According to r²SCAN+rVV10, LiCu4B9C12N9I5 [P1] has a computed bandgap of 0.72 eV.
At the HSE06 level, LiZr2N3 [Cmcm] shows a computed bandgap of 1.35 eV.
At the an optimally tuned hybrid with spin-orbit coupling level, SrPbTi2O6 [Amm2, #38] shows a computed bandgap of 3.17 eV. As measured, Pb0.5Sr0.5TiO3 (alloy) has an optical gap of 3.55 eV (film).
At the B3PW91 level, Na2LaBiSe4 [P2/m] shows a computed bandgap of 2.55 eV.
According to HSE06, HfBe4C3 [R-3m] has a computed bandgap of 0.00 eV.
According to r²SCANh, Mg32GeC15 [Im-3m, #229] has a computed bandgap of 1.26 eV.
At the HSE06 level, Ru3Al2B2 [Cmmm, #65] shows a computed bandgap of 0.00 eV.
According to HSE06, Tb2B [R-3m, #166] has a computed bandgap of 0.00 eV.
According to rSCAN, NaAuPbSe2 [P2/c] has a computed bandgap of 1.08 eV.
According to HSE06, ordered LaBi2O4Br0.5Cl0.5 [I4/mmm, #139] has a computed bandgap of 2.10 eV.
According to r²SCANh, FeNiSb6 [Pn-3, #201] has a computed bandgap of 0.25 eV. As measured, FeNiSb6 (alloy, Im-3) has a band gap of 0.16 eV (approximate).
At the M08-SO level, Be4CoAl [F-43m] shows a computed bandgap of 2.25 eV.
At the rVV10 level, magnesium aluminum oxide spinel [Fd-3m, #227] shows a computed bandgap of 4.98 eV.
According to DD-r²SCANH with spin-orbit coupling, Cs2(NO3)Br [Pnma, #62] has a computed bandgap of 6.96 eV.
According to GW (G₀W₀@r²SCAN), KDySe2 [R-3m, #166] (start: r²SCAN) (remark: 4f levels left out) has a computed bandgap of 3.58 eV.
According to r²SCAN+rVV10, cubic perovskite rubidium germanium iodide has a computed bandgap of 0.38 eV.
At the M06-SX level, ordered Cd0.6Zn0.4Se0.4Te0.6 [R3m, #160] (biaxially strained by +1.5% in the (0001) plane) shows a computed bandgap of 1.27 eV.
According to HSE06, LuBiO4 [P2_1/c, #14] has a computed bandgap of 2.12 eV.
According to HSE06, wurtzite-derived Mg2PN3 has a computed bandgap of 5.07 eV. Measurements on it find a band gap of 5.0 eV (powder, diffuse reflectance).
At the HSE06 level, ordered Hf0.5Zr1.5GeC [P3m1, #156] shows a computed bandgap of 0.00 eV.
According to QSGW, ordered MgSe0.5Te0.5 [P3m1, #156] (biaxially strained by -0.5% in the (0001) plane) has a computed bandgap of 3.71 eV.
According to HSE06, Ti4ZnInC2 [P-6m2, #187] has a computed bandgap of 0.00 eV.
At the HSE06 level, bismuth orthoborate [Cc, #9] shows a computed bandgap of 4.50 eV.
At the HSE06 level, Ac2O2Te [I4/mmm, #139] shows a computed bandgap of 2.94 eV.
At the HSE06 level, Cs5F4I [C2/m] shows a computed bandgap of 4.28 eV.
According to r²SCAN+rVV10, Y2Cu2MgS5 [C2/m, #12] has a computed bandgap of 0.79 eV.
At the HSE06 level, PbCdSn2Se4 [P2/m, #10] (uniaxially strained by -0.75% along [100]) shows a computed bandgap of 0.00 eV.
At the HSE06 level, Na3Tm2ScSe6 [C2/m, #12] (remark: 4f levels left out) shows a computed bandgap of 2.53 eV.
According to HSE06, Sr4Al6CrO16 [I-4m2, #119] has a computed bandgap of 4.07 eV.
At the r2SCAN level, the (001) surface of CaPt4Ge2 [P42/mnm] (3.9 Å film) shows a computed bandgap of 0.00 eV.
According to r2SCAN, Mo2NiRh [Pmmn] has a computed bandgap of 0.00 eV.
At the HSE06 level, SrSbSe2F [P4/nmm, #129] shows a computed bandgap of 0.14 eV.